compound; symmetry; system; experimental value; method; remark; result
zinc-blende GaAs; F-43m; Be on Ga's site next to Si on Ga's site; -; r²SCAN; -; minimum energy found with respect to the nearest pair for charge 0 and defect–defect distance 5.67 Å 0.06 eV
CaMn₂O₄; Pbcm; -; -; vdW-DF3-opt2; in its own antiferromagnetic order; magnetic moment 0.00 μB/atom
calcium dihydride; Fm3̄m; Pbcn before structural optimization; CaH2 (Pnma): volume 12.23 Å³/atom (293 K, diffraction); r²SCAN; -; volume per atom 13.3 Å^3/atom
C₁₂H₁₄CaN₄O₈; C2/c; -; -; r²SCAN+rVV10; -; volume per atom 10.2 Å^3/atom
Y₂CoRhB₂N₂; P4̄m2; -; -; r²SCAN with spin–orbit coupling; -; "orbital moment of Rh for c-axis magnetisation 0.002 μB; μ_orb of Co (spins ∥ a) 0.013 μB; μ_orb of Rh (spins ∥ a) 0.002 μB"
CoNi3S4; P-43m; -; -; optB88-vdW; -; volume per atom 16.5 Å^3/atom
TeSO₄; Cc; -; -; r²SCAN; -; formation energy per atom -1.05 eV atom⁻¹
PrNi2As2; P4/nmm; -; -; r²SCAN; -; "real relative permittivity (n² − k²) at 633 nm 2.7; imaginary permittivity ε″ at 633 nm 17"